- Sr2ScNiPO3 (P4/nmm, 16 atoms per cell, polycrystal, powder XRD): cell volume (lab-measured) 249.1 Å³, or 15.57 Å³ per atom
- Sb2Te3 (tetradymite, R-3m, hexagonal axes, 15 atoms per cell, 298 K): cell volume (lab-measured) 479.6 Å³, or 31.97 Å³ per atom
- Lu3Fe5O12 (garnet, Ia-3d, 160 atoms per cell, X-ray diffraction): cell volume (lab-measured) 1836 Å³, or 11.48 Å³ per atom
- ZnIn2S4 (Fd-3m, 56 atoms per cell): cell volume (lab-measured) 1198 Å³, or 21.40 Å³ per atom
- AlO2 (Pnma, 12 atoms per cell, diffraction): cell volume (lab-measured) 118.5 Å³, or 9.87 Å³ per atom
- Rb2Al2B2O7 (P21/c, 52 atoms per cell, 293 K, diffraction): cell volume (lab-measured) 775.3 Å³, or 14.91 Å³ per atom
- TlBr2 (Pnna, Z = 8, diffraction): cell volume (lab-measured) 867.4 Å³, or 36.14 Å³ per atom
- PbMnBO4 (Pnma, 28 atoms per cell, X-ray diffraction): cell volume (lab-measured) 344.4 Å³, or 12.30 Å³ per atom
- TiS (high-temperature form, NiAs superlattice, R-3m, hexagonal axes, 18 atoms per cell): cell volume (lab-measured) 266.9 Å³, or 14.83 Å³ per atom
- Tc (cph, P63/mmc, 2 atoms per cell): cell volume (lab-measured) 28.61 Å³, or 14.30 Å³ per atom
- MgSi2B12 (Pnma, 60 atoms per cell, diffraction): cell volume (lab-measured) 561.1 Å³, or 9.35 Å³ per atom
- NbO (Pm-3m, 6 atoms per cell, X-ray diffraction): cell volume (lab-measured) 74.67 Å³, or 12.45 Å³ per atom
- Lu2Ni17 (P63/mmc, 38 atoms per cell): cell volume (lab-measured) 466.7 Å³, or 12.28 Å³ per atom
- BaAg2SnS4 (I222, Z = 2, diffraction): cell volume (lab-measured) 396.5 Å³, or 24.78 Å³ per atom
- Tb3FeGaS7 (P63, 24 atoms per cell, 173 K, X-ray diffraction): cell volume (lab-measured) 491.2 Å³, or 20.47 Å³ per atom
- TlNd3N (cubic antiperovskite, Pm-3m, 5 atoms per cell): cell volume (lab-measured) 121.8 Å³, or 24.36 Å³ per atom
- PrNi2Ge2 (I4/mmm, 10 atoms per cell, diffraction): cell volume (lab-measured) 167.7 Å³, or 16.77 Å³ per atom
- CsAu (Pm-3m, 2 atoms per cell, 293 K, diffraction): cell volume (lab-measured) 77.2 Å³, or 38.60 Å³ per atom
- Y2C3 (Pu2C3 type, I-43d, Z = 8, prepared at 70 kbar, 1300 C, X-ray diffraction): cell volume (lab-measured) 558.2 Å³, or 13.95 Å³ per atom
- RhSb3 (skutterudite, Im-3, Z = 8, 300 K, powder XRD Rietveld): cell volume (lab-measured) 786 Å³, or 24.56 Å³ per atom
- RhBiSe (pyrite type, P213, Z = 4, 298 K, ordered): cell volume (lab-measured) 248 Å³, or 20.67 Å³ per atom
- SrPtGe3 (BaNiSn3 type, I4mm, Z = 2, powder, X-ray Rietveld refinement): cell volume (lab-measured) 204 Å³, or 20.40 Å³ per atom
- AsV3 (A15, Pm-3n, 8 atoms per cell): cell volume (lab-measured) 107.2 Å³, or 13.40 Å³ per atom
- ThTi2O6 (C2/c, Z = 4, diffraction): cell volume (lab-measured) 434.5 Å³, or 12.07 Å³ per atom